{"compound": "R-3m Bi(01-12) on P2/c ZnWO4(010)", "method": "r2SCAN+rVV10 with HSE06 band edges", "remark": "this method failed a lab check: a barrier's change between two metals on one substrate", "n-type SBH [eV]": 0.49, "p-type SBH [eV]": 3.86}
{"compound": "CeScO3", "space_group": "Pnma", "method": "r2SCAN+U", "one-dimensional r.m.s. amplitude of vibration of cerium atoms at 298 K [Å]": 0.076, "one-dimensional r.m.s. amplitude of vibration of scandium atoms at 298 K [Å]": 0.063, "one-dimensional r.m.s. amplitude of vibration of oxygen atoms at 298 K [Å]": 0.086}
{"compound": "ThCuIn", "space_group": "F-43m", "method": "HSE06", "computed energy gap including spin-orbit interaction [eV]": 0.00}
{"compound": "RbPa2Br8", "space_group": "P-1", "method": "r2SCAN+rVV10", "energy above the convex hull [meV per atom]": 26, "cohesive energy (E_coh) [eV atom⁻¹]": 4.13, "crystallographic density Dx [g cm⁻³]": 5.07, "heat of formation with spin-orbit effects included [eV atom⁻¹]": -1.714}
{"compound": "NbV3Au4", "space_group": "I4/mmm", "method": "HSE06", "computed bandgap [eV]": 0.00}
{"compound": "Co2AlSi", "space_group": "Fm-3m", "system": "+1.6% biaxial strain parallel to (110), zero out-of-plane strain", "method": "r2SCAN", "magnetization M [μB/atom]": 0.32}
{"compound": "Cu3AsS4", "space_group": "Pmn2_1", "experiment": "volume = 18.27 Å³/atom (diffraction)", "method": "r2SCAN", "atomic volume [Å^3/atom]": 18.1}
{"compound": "La2Ni5Ir5", "space_group": "Pmmm", "method": "r2SCAN", "worst-axis ρ0λ [×10⁻¹⁶ Ω m²]": 16.2}
{"compound": "C11H10Cl2N2O9", "space_group": "P2_12_12", "method": "r2SCAN+rVV10", "a-axis hole mass mh,a [m_0]": 15, "hole effective mass along the c axis [m_0]": 43}
{"compound": "Ti2CdC", "space_group": "P63/mmc", "method": "PBEsol", "formation energy from the elements [eV atom⁻¹]": -0.61}
{"compound": "CdAlSbSe", "space_group": "R3m", "method": "r2SCAN+rVV10 and r2SCAN", "Froehlich coupling parameter of the electron polaron": 0.250, "polaron binding energy E_pol (electron) [meV]": 6.6, "polaron-renormalized electron effective mass [m_0]": 0.13, "hole–LO-phonon Fröhlich coupling αh": 0.460, "binding energy of the hole polaron [meV]": 12, "polaron effective mass mp* (holes) [m_0]": 0.47}
{"compound": "TaCu4Al5", "space_group": "P4/mmm", "method": "r2SCAN", "D(E) averaged from about 0.2 eV below to about 0.2 eV above EF [states/eV per atom]": 0.358}
{"compound": "ordered Mg0.8Cd0.2Se", "space_group": "P3m1", "method": "r2SCAN+rVV10 and r2SCAN", "maximum thickness-shear electromechanical coupling coefficient k² [%]": 6.0, "max. e31,f (clamped film) [C/m2]": 0.42, "maximum energy harvesting figure of merit [GPa]": 2.5}
{"compound": "YMoB4", "space_group": "Pbam", "system": "at 600 kelvin", "method": "r2SCAN", "50% thermal conductivity accumulation frequency at 100 nm grain size [1/cm]": 130, "90% thermal conductivity accumulation frequency at 100 nm grain size [1/cm]": 378}
{"compound": "Pd9GaSn2", "space_group": "P4/mmm", "method": "AM05", "formation energy from the elements [eV atom⁻¹]": -0.51}
{"compound": "TiNiCuZn", "space_group": "F-43m", "method": "r2SCAN", "electron occupation of the 3d subshell per zinc atom": 9.9, "mean energy of the filled zinc 3d states measured from the Fermi level [eV]": -7.28}
{"compound": "CrSnO4", "space_group": "P2_1/c", "method": "r2SCAN+U shifted to the HSE06 gap", "computed offset of the absorption onset above the band gap [eV]": 0.00, "threshold energy for direct absorption of 10 per micrometer [eV]": 1.82, "α_dir(589 nm) [per μm]": 21, "ideal PCE at 0.5 μm absorber thickness (direct transitions only) [%]": 28.7}
{"compound": "ScTe5", "space_group": "Cm", "method": "r2SCAN+rVV10", "absorption cross section per unit volume of a small sphere in water from 400 to 700 nm [μm²/μm³]": 12, "absorption cross section per unit volume of a small sphere in water from 700 to 1350 nm [μm²/μm³]": 5.5}
{"compound": "RbMg(NH)(NH2)", "space_group": "Pnma", "method": "r2SCAN+rVV10", "main component Vzz of the EFG tensor at Rb [×10²¹ V/m²]": -5.96, "asymmetry parameter of the electric field gradient at Rb": 0.19, "unsigned quadrupole coupling constant (QCC) of Rb [MHz]": 19.2, "highest nuclear quadrupole resonance frequency of rubidium [MHz]": 9.68, "main component Vzz of the EFG tensor at Mg [×10²¹ V/m²]": 1.37, "asymmetry parameter of the electric field gradient at Mg": 0.44}
{"compound": "BaNi2P4", "space_group": "I4/mmm", "system": "neutral Ni vacancy, Ni-rich", "method": "r2SCAN", "formation enthalpy [eV]": 1.56}
{"compound": "hexagonal gallium mononitride", "system": "Fe-Li pair (Fe_Ga–Li_i)", "method": "r2SCAN", "association energy for (Fe_Ga-Li_i)[1+] formed from Fe_Ga[0] + Li_i[1+] (> 0 is attractive) [eV]": 0.06, "association energy for (Fe_Ga-Li_i)[0] formed from Fe_Ga[1−] + Li_i[1+] (> 0 is attractive) [eV]": 0.82}
{"compound": "RbIrCl6", "space_group": "R-3m", "method": "r2SCAN+rVV10 shifted to the HSE06 gap", "static refractive index n(0)": 2.59, "high-frequency dielectric constant": 6.69, "RI at 589 nm": 2.01, "birefringence in the long-wavelength limit": 0.205, "optical anisotropy Δn (589 nm)": 0.482, "threshold energy for direct absorption of 1 per micrometer [eV]": 1.24}
{"compound": "LaPd2Al2", "space_group": "P4/nmm", "system": "+1.5% biaxial strain in the (001) plane", "method": "HSE06", "remark": "doubtful", "D(E) averaged from about 0.2 eV below to about 0.2 eV above EF [states/eV per atom]": 0.471}
{"compound": "ordered In0.875Ga0.125P", "space_group": "F-43m", "method": "strained cells' levels (r2SCAN, without spin-orbit coupling)", "conduction-band deformation potential [eV]": 5.7}
{"compound": "Pd7Al", "space_group": "Fm-3m", "method": "r2SCAN", "bulk modulus [GPa]": 186}
{"compound": "ordered Sn0.5Si1.5GeC", "space_group": "P-4m2", "method": "HSE06", "computed bandgap [eV]": 0.00}
{"compound": "MgMn6O12", "space_group": "Cc", "method": "r2SCAN+U", "effective mass of electrons [m_0]": 10.00}
{"compound": "Zr4Pt2NiPd", "space_group": "Pm", "system": "biaxially strained by +0.8% in the (001) plane", "method": "PBEsol+DMFT", "largest persistent d-electron local moment in the paramagnet [μ_B]": 0.061, "largest unscreened (instantaneous) d-shell local moment [μ_B]": 1.044, "quasiparticle mass enhancement factor m*/mb": 1.031}
{"compound": "La5InSe8", "space_group": "I-4", "method": "r2SCAN+rVV10", "electron occupation of the 5d subshell per lanthanum atom": 1.8, "electron occupation of the 4f subshell per lanthanum atom": 0.2, "La 4f-band center vs. VBM (occupied states) [eV]": -2.18, "electron occupation of the 5s subshell per indium atom": 1.8, "In 5s-band center vs. VBM (occupied states) [eV]": -2.91, "electron occupation of the 5p subshell per indium atom": 1.1}
{"compound": "BiGeSbSe4", "space_group": "R3m", "method": "r2SCAN+rVV10", "softest optical mode frequency at q = 0 (negative if unstable) [1/cm]": 36.28}
{"compound": "BaAg2SnSe2S2", "space_group": "C2", "system": "p-type carriers", "method": "HSE06 with spin–orbit coupling", "Seebeck coefficient at 900 K and a carrier concentration of 1e+18 cm⁻³ [μV/K]": 531, "Seebeck coefficient at 900 K and a carrier concentration of 1e+19 cm⁻³ [μV/K]": 335, "Seebeck coefficient at 900 K and a carrier concentration of 1e+20 cm⁻³ [μV/K]": 155}
{"compound": "silver sesquioxide", "space_group": "Fdd2", "system": "biaxially strained by -2% in the (100) plane", "method": "r2SCAN", "softest optical mode frequency at q = 0 (negative if unstable) [1/cm]": 108.3}